Calculated properties

formula  space group  case  method  remark  result  expt.
rhombohedral ordered GeTe0.5Se0.5  R3m, no. 160  -  r²SCAN+rVV10  -  dω_max/dP 0.8 cm-1/GPa; mode Grüneisen parameter γ of the highest optical phonon 0.10; minimum mode Grüneisen parameter for frequencies at or above 50 cm-1 -0.43; K_0 26 GPa  GeTe0.5Se0.5 (alloy, R3m): bulk modulus = 43 GPa (synchrotron powder XRD in a diamond anvil cell)
orthorhombic IrNb2Ti3  Cmmm, no. 65  -  r²SCAN  -  unscreened Drude plasma energy 4.07 eV; minimum unscreened plasma energy over polarizations 3.78 eV; ħω of the lowest plasmon 11.48 eV; solar absorptance α_s (opaque) 36 %; T_lum (film thickness 10 nm) 15 %; width of the energy range where the principal components of Re ε differ in sign 0.00 eV  -
amorphous Sn41Zn40Al19 oxide  -  -  r²SCAN with HSE06's shift  a learned potential made the glass  refractive index n at λ = 633 nm 1.997  -
trigonal Ga3N2As  P3m1, no. 156  biaxially strained by -1% in the (10-10) plane  HSE  -  density of states within about 0.4 eV of the Fermi energy 0.053 states/eV per atom; total energy per atom referenced to zero strain 2.505 meV atom⁻¹; average in-plane normal stress (+ tensile, − compressive) -2.740 GPa  -
tetragonal RuSnMnO6  P42nm, no. 102  -  r²SCAN+U shifted to the HSE06 gap  -  calculated absorption threshold measured from the band-gap energy 0.12 eV; E_onset (direct absorption, α = 10/μm) 2.08 eV; direct contribution to the absorption coefficient at 589 nm 14 per μm; photovoltaic efficiency limit of a 0.5 μm film from direct optical transitions 27.8 %  -
orthorhombic ZnHgCd2STe3  Amm2, no. 38  -  r²SCAN  -  min. optical phonon freq. at Γ (imag. as negative) 12.32 cm⁻¹  -
monoclinic SnSr2SbP  P21/m, no. 11  -  HSE  -  calculated minimum direct band gap 1.23 eV; calculated electronic band gap E_g with SOC included 0.82 eV; calculated lowest direct bandgap including spin-orbit interaction 1.19 eV  -
monoclinic NpAg2Ba2S5  C2/m, no. 12  -  r²SCAN+rVV10  -  average electron effective mass 4.70 m_e  -